| Formula | Symmetry | Case | Method | Result | measured |
|---|---|---|---|---|---|
| hafnium nickel germanide HfNiGe | F4̄3m | - | vdW-DF-cx | average electron effective mass 0.63 m₀ | - |
| calcium titanium nitride CaTi₄N₅ | R3̄m | - | DFT-r2SCAN | density ρ 4.91 g/cm³; energy above the convex hull of competing phases 12 meV per atom; cohesive energy (E_coh) 6.28 eV atom⁻¹; density of states at the Fermi energy 0.32 per eV per atom | - |
| V2BeBP | P-6m2 | - | DFT-r2SCAN | density ρ 4.86 g/cm³; density of states at the Fermi energy 0.289 per eV per atom | - |
| marcasite-type RuAs₂ | - | (100)-plane biaxial strain: -2.25% | DFT-PBEsol | strain energy 17.39 meV per atom; average of the two in-plane principal stresses (tension taken as positive) -7.591 GPa | - |
| MoSSe | C2/m | two-dimensional structure, 2 monolayers | SevenNet-0+D3(BJ) (machine-learned potential) | cleaving energy 0.49 J/m^2 | - |
| InGaN2 | R-3m | -2% biaxial strain in the (0001) plane | GFN1-xTB (tight binding) | average volume per atom 12.3 Å^3/atom | - |
| lithium lanthanum copper oxide LiLa₄CuO₈ | Cmmm | - | DFT-PBE | density ρ 6.73 g/cm³; energy above the convex hull of competing phases 22 meV per atom; cohesive energy (E_coh) 6.10 eV atom⁻¹ | - |
| GeC₄F₃ | P1 | - | r2SCAN+rVV10 | average volume per atom 11.4 Å^3/atom | - |
| Y-Au-In compound Y₂Au₅In₃ | R3̄m | - | DFT-r2SCAN | average volume per atom 21.0 Å^3/atom | - |
| MgSiF6 | P312 | - | DD-r2SCANH | DD-r²SCANH Eg(min. direct) − Eg(fundamental) 0.18 eV | - |
| LiBS₂ | I4̄2d | - | G₀W₀@r2SCAN | calculated lowest direct energy gap at the G0W0 level including spin–orbit interaction 4.03 eV; calculated energy of the minimum direct gap above Eg in G₀W₀ with SO coupling 0.00 eV | - |
| Sr-Al compound SrAl₄ | I4/mmm | compare: elements | RPBE | GGA-RPBE energy gap 0.00 eV | - |
| vanadium molybdenum oxide V₂Mo₂O₁₁ | C2/m | - | r2SCAN+rVV10 | lowest optical phonon frequency -177 cm^-1; highest Γ-point phonon frequency including LO–TO splitting 1073 cm^-1 | - |
| wurtzite InSb | P6₃mc | - | DFT-PBEsol | C44 16.26 GPa; Poisson's ratio (Voigt–Reuss–Hill average) 0.298; empirically estimated Vickers hardness 2.996 GPa; longitudinal wave speed cL in a polycrystal 3.489 km/s; polycrystalline transverse sound velocity 1.871 km/s; Debye temperature ΘD from the average sound velocity 190.8 K | InSb (F-43m): Poisson's ratio 0.298 (isotropic average of measured elastic constants), longitudinal speed of sound 3.59 km/s (293 K), transverse speed of sound 1.91 km/s (293 K), Debye temperature 202 K; InSb (sphalerite, F-43m): Vickers hardness 2.2 GPa (50 g load) |
| AgReO₂F₄ | P4̄2₁m | - | DFT-HSE06 | calculated minimum direct band gap 3.47 eV | - |
| sodium zirconium fluoride Na₅Zr₂F₁₃ | C2/m | - | DFT-HSE06 | calculated minimum direct band gap 8.61 eV | - |